Computed values

We ran r²SCAN on Al₆Ge₅ [R-3c] and found that its isochoric molar heat capacity at 50 K is 64 J/(mol K), its isochoric molar heat capacity at 100 K is 146 J/(mol K), its isochoric molar heat capacity at 200 K is 224 J/(mol K), its isochoric molar heat capacity at 298 K is 250 J/(mol K), its isochoric molar heat capacity at 600 K is 267 J/(mol K) and its isochoric molar heat capacity at 1000 K is 272 J/(mol K).
When Li2IrCl6 [R-3] is calculated with r2SCAN+rVV10, the convex hull distance ΔE_hull is 0.0 meV/atom, the atomization energy per atom is 3.41 eV/atom, the density of states at the Fermi energy is 0.34 per eV per atom, the bare Sommerfeld coefficient is 7.20 mJ/(mol K²), the density is 3.77 g/cm3 and the ΔE_f with SOC is -1.350 eV/atom.
We ran PBEsol+DMFT on the (100) surface of RhNiCu2 [I-4m2] (3.6 Å film) and found that its Sommerfeld coefficient γ is 42.96 mJ/(mol K²).
We ran PBEsol+DMFT on a (10-10)-oriented CoAl₆Ge₂ surface [P-62m] (film thickness 5.7 Å) and found that its Sommerfeld coefficient γ is 10.764 mJ/(mol K²).
We ran r2SCAN+rVV10 on Pb₂Ti₃O₈ [C2/m] and found that its isochoric molar heat capacity at 50 K is 56 J/(mol K), its isochoric molar heat capacity at 100 K is 113 J/(mol K), its isochoric molar heat capacity at 200 K is 204 J/(mol K), its isochoric molar heat capacity at 298 K is 255 J/(mol K), its isochoric molar heat capacity at 600 K is 303 J/(mol K) and its isochoric molar heat capacity at 1000 K is 316 J/(mol K).
When LaMoMnSi2 [I-4m2] is calculated with r²SCAN, the convex hull distance ΔE_hull is 65 meV/atom, the atomization energy per atom is 4.95 eV/atom, the density of states at the Fermi energy is 0.53 per eV per atom, the bare Sommerfeld coefficient is 6.20 mJ/(mol K²) and the density is 6.15 g/cm3.
When CaMn₄S₈ [R-3m] is calculated with r²SCAN, the convex hull distance ΔE_hull is 43 meV/atom, the atomization energy per atom is 4.02 eV/atom, the density of states at the Fermi energy is 0.35 per eV per atom, the bare Sommerfeld coefficient is 10.8 mJ/(mol K²) and the density is 3.09 g/cm3.
When InGaAl₂O₆ [C2/c] is calculated with r²SCAN, the phonon entropy S_ph(50 K) is 10 J/(mol K), the phonon entropy S_ph(100 K) is 37 J/(mol K), the phonon entropy S_ph(200 K) is 102 J/(mol K), the phonon entropy S_ph(298 K) is 163 J/(mol K), the phonon entropy S_ph(600 K) is 305 J/(mol K) and the phonon entropy S_ph(1000 K) is 424 J/(mol K).
We ran r²SCAN on RhCu4Zn5 [P4/mmm] and found that its convex hull distance ΔE_hull is 25 meV/atom, its atomization energy per atom is 3.02 eV/atom, its density of states at the Fermi energy is 0.26 per eV per atom, its bare Sommerfeld coefficient is 6.1 mJ/(mol K²) and its density is 8.99 g/cm3.
When Nd3Au3Bi4 [I-43d] is calculated with r2SCAN+rVV10, the phonon entropy S_ph(50 K) is 95 J/(mol K), the phonon entropy S_ph(100 K) is 224 J/(mol K), the phonon entropy S_ph(200 K) is 384 J/(mol K), the phonon entropy S_ph(298 K) is 481 J/(mol K), the phonon entropy S_ph(600 K) is 654 J/(mol K) and the phonon entropy S_ph(1000 K) is 781 J/(mol K).
We ran PET-MAD, harmonic, on a structure that the potential relaxed and DFT didn't on Cu2ScAlO4 [P3] and found that its upper-to-lower edge frequency ratio of the lowest phonon band gap (machine-learning potential, 1 if no gap) is 1, its ZPE (MLIP) is 68.8 meV/atom and its MLIP vibrational entropy S_vib at 298 K is 153.6 J/(mol K).
When 29In₂O₃–46.5ZnO–24.5SnO₂ glass (mol%) is calculated with r2SCAN+rVV10 (remark: a learned potential made the glass), the lattice vibrational entropy at room temperature is 2.67 k_B per atom and the zero-point vibrational energy (ZPVE) is 60.9 meV/atom.
Measurements on CeNi9Si4 (I4/mcm) find a Sommerfeld coefficient of 155 mJ/(mol K²) (at a low temperature, from the specific heat). We ran r²SCAN on CeNi₉Si₄ [I4/mcm] and found that its convex hull distance ΔE_hull is 0.0 meV/atom, its atomization energy per atom is 5.19 eV/atom, its density of states at the Fermi energy is 0.79 per eV per atom, its bare Sommerfeld coefficient is 26.0 mJ/(mol K²) and its density is 7.60 g/cm3.
Experiment gives Mg2GeO4 (Fd-3m) a bulk modulus of 179 GPa (spinel, single crystal, 298 K, adiabatic). We ran first-order quasi-harmonic phonons in HSE06 (with r2SCAN's k-mesh correction) on gamma-magnesium orthogermanate (Mg2GeO4) and found that its α_L (directional avg., 300 K, HSE06) is 6.9 10⁻⁶/K, its HSE06 average coefficient of linear thermal expansion between 300 and 1000 K is 8.9 10⁻⁶/K, its average Grüneisen parameter at room temperature (HSE06) is 1.21, its isochoric temperature derivative of pressure at room temperature from the HSE06 hybrid functional is 3.53 MPa/K, its HSE06-calculated bulk modulus in the Reuss approximation at room temperature is 169.0 GPa and its HSE06 isobaric heat capacity at room temperature is 124.6 J/(mol K).
We ran r²SCAN on La₃FeC₄ [C2/m] and found that its convex hull distance ΔE_hull is 38 meV/atom, its atomization energy per atom is 6.10 eV/atom, its density of states at the Fermi energy is 0.36 per eV per atom, its bare Sommerfeld coefficient is 6.72 mJ/(mol K²) and its density is 6.25 g/cm3.
When FeGe(BO₃)₂ [P-1] is calculated with r2SCAN+U, the isochoric molar heat capacity at 50 K is 10 J/(mol K), the isochoric molar heat capacity at 100 K is 45 J/(mol K), the isochoric molar heat capacity at 200 K is 110 J/(mol K), the isochoric molar heat capacity at 298 K is 151 J/(mol K), the isochoric molar heat capacity at 600 K is 209 J/(mol K) and the isochoric molar heat capacity at 1000 K is 232 J/(mol K).
When Zr₃VSi₄C₈ [P1] is calculated with PBEsol+DMFT, the Sommerfeld coefficient γ is 8.05 mJ/(mol K²).
We ran r²SCAN on TiMo3 [Immm] and found that its convex hull distance ΔE_hull is 7 meV/atom, its atomization energy per atom is 5.53 eV/atom, its density of states at the Fermi energy is 0.63 per eV per atom, its bare Sommerfeld coefficient is 5.96 mJ/(mol K²) and its density is 8.93 g/cm3.
We ran r2SCAN, harmonic on Sc₆MoO₁₂ [R-3] and found that its vibrational entropy S_vib at 298 K (r2SCAN) is 325 J/(mol K), its r2SCAN wavenumber of the highest optical mode at Γ excluding the non-analytical term is 804 1/cm, its largest imaginary phonon frequency (r2SCAN, given as negative, 0 if none) is 0 1/cm, its softest optical mode frequency at the Γ point (r2SCAN, negative for an unstable mode) is 124 1/cm, its r²SCAN mean phonon frequency is 374 1/cm and its ZPVE (r²SCAN) is 69.6 meV/atom.
We ran r2SCAN+rVV10 on 88.3HfO₂–11.7La₂O₃ glass (mol%) (remark: a learned potential made the glass) and found that its lattice vibrational entropy at room temperature is 2.60 k_B per atom and its zero-point vibrational energy (ZPVE) is 63.9 meV/atom.
When Ge₃P₄ [P-43m] is calculated with GGA-PBEsol, the frequency of the lowest Γ-point optical mode (negative values denote imaginary frequencies) is 95.24 1/cm, the mean linear thermal expansivity at room temperature is 5.220 10⁻⁶/K, the macroscopic Grüneisen parameter at room temperature is 0.507, the C_p at room temperature is 155.19 J/(mol K) and the entropy at 298.15 K is 191.52 J/(mol K).
In the lab, NbTe2 (C2/m) shows a Sommerfeld coefficient of 3 mJ/(mol K²). When 1T-NbTe2 [P-3m1] is calculated with PBEsol+DMFT, the Sommerfeld coefficient γ is 5.823 mJ/(mol K²).
We ran r²SCAN on MnFeRh₁₄ [P4/mmm] and found that its convex hull distance ΔE_hull is 23 meV/atom, its atomization energy per atom is 5.33 eV/atom, its density of states at the Fermi energy is 1.13 per eV per atom, its bare Sommerfeld coefficient is 42.7 mJ/(mol K²) and its density is 11.78 g/cm3.
We ran PBEsol+DMFT on Hf₆Nb₂CrIn₃ [Cmmm] and found that its Sommerfeld coefficient γ is 23.94 mJ/(mol K²).